## Y2CuGa3 (Fmmm)
r2SCAN results
field gradient Vzz (Cu): 5.39 ×10²¹ V/m²
field gradient's asymmetry (Cu): 0.04
quadrupole coupling size (Cu): 28.7 MHz
highest NQR line (Cu): 14.3 MHz

## C₁₂H₁₂N₄O₈P₂Zn₂ (P2₁/c, #14)
HSE06 results
computed band gap: 4.6 eV

## InGa₃Se₄ (Cm, #8), sheet, 2 monolayers
r²SCAN+D3(BJ) results
cleavage energy: 0.3 J/m²

## Sc3Zn2Sn (Cmmm)
r2SCAN results
field gradient Vzz (Zn): -1.27 ×10²¹ V/m²
field gradient's asymmetry (Zn): 0.73
quadrupole coupling size (Zn): 3.75 MHz
highest NQR line (Zn): 1.04 MHz
field gradient Vzz (Sn): 5.90 ×10²¹ V/m²
field gradient's asymmetry (Sn): 0.97

## SrMg₃SiN₄ (I4₁/a, #88), V_Si center
r²SCAN with HSE06 band edges results
unpaired electrons (charge +4): 0.00
unpaired electrons (charge +3): 1
unpaired electrons (charge +2): 0.00
unpaired electrons (charge +1): 1
unpaired electrons (charge 0): 0.00
unpaired electrons (charge -1): 3

## orthorhombic cesium lead bromide (Pnma, #62)
r²SCAN0 results
volume: 40 Å³ per atom
expt.: volume 39.66 Å³/atom (293 K, diffraction)

## Bi₂FePdO₆ (P2₁/c, #14)
r²SCAN+U results
electron mass (along b): 0.86 m_e
electron mass (along a): 1.1 m_e
electron mass (normal to the ab plane): 5.3 m_e

## Sr₄RhPt(001) surface (C2/c, #15), 11.1 Å thick layer
r2SCAN results
surface energy: 0.6 J/m²

## Hf₃MnPd₂ (P4mm, #99)
PBEsol results
magnetic moment: 0.5 μB per atom

## CsNaTl₂I₄ (P2/m, #10)
r²SCAN+rVV10 results
quadrupole coupling size (Na): 0.319 MHz
highest NQR line (Na): 0.176 MHz

## SrRh₂Sn (P6₃/mmc, #194)
r2SCAN results
volume: 23 Å³ per atom

## Pd₂Zn (Pnma, #62), neutral V_Pd center, Wyckoff position 4c at (0.04, 0.25, 0.22), Pd-rich limit
r2SCAN results
unrelaxed formation energy: 1.40 eV
change of net moment: 0.0 μB